* SrZnIn [No. 187]: r²SCAN width of the hyperbolic region 0.00 eV, average interband ε₂ between 800 and 2500 nm 21
* Sc5Bi2As2 [Cmce]: r²SCAN net magnetization 0.15 T, electron spin polarisation at εF 27 %
* C2H4N2Se2 [No. 14]: r2SCAN+D3(BJ) average distance from the Se site to its first coordination shell 1.802 Å
* Rb2Ca2AsP [No. 99]: r2SCAN+rVV10 mean Bader atomic volume of rubidium 32.7 Å3, mean Bader atomic volume of calcium 15.6 Å3, mean Bader atomic volume of arsenic 52.9 Å3, mean Bader atomic volume of phosphorus 50.6 Å3
* Lu2InBiO6 [R3]: r²SCAN density 9.066 g/cm³, avg. NN distance rNN 2.186 Å, lattice parameter along the a axis 5.707 Å, average distance from the In site to its 3 nearest neighbors 2.171 Å
* V2Te3Se [No. 6]: r2SCAN+rVV10 bulk modulus B0 38 GPa
* Y3Pt2Si4 [C2/m]: r²SCAN N(EF) with SOC 0.41 per eV per atom, cohesive energy per atom with spin-orbit coupling (SOC) 5.71 eV/atom
* V2Br3Cl [C2/m]: r2SCAN+U+rVV10 shifted to the HSE06 gap static refractive index n(0) 1.94, electronic dielectric constant 3.75, 589 nm refractive index 1.98, Δn(λ → ∞) 0.064, Δn at 589 nm 0.072, Vd 32
* potassium niobate [No. 38]: PET-OMAD-S+D3(BJ) (machine-learned potential) V/N 12.6 A^3/atom [experimental value: volume = 12.94 Å³/atom (diffraction)]
* brownmillerite Sr2Fe2O5 [No. 57]: r²SCAN DOS within ~0.4 eV of EF 0.173 states/eV per atom, near-EF spin polarization -62.87 %, maximum site-projected spin moment 3.806 μ_B [experimental value: Sr2Fe2O5 (Pnma): ordered moment = 4.5 μB (for Fe, 77 K)]
* YMgCu [No. 62]: r²SCAN ΔHf -0.17 eV/atom
* KCaP3O9 [No. 62]: r²SCAN magnitude of the Ca quadrupole coupling constant 1.07 MHz, highest Ca NQR frequency 0.216 MHz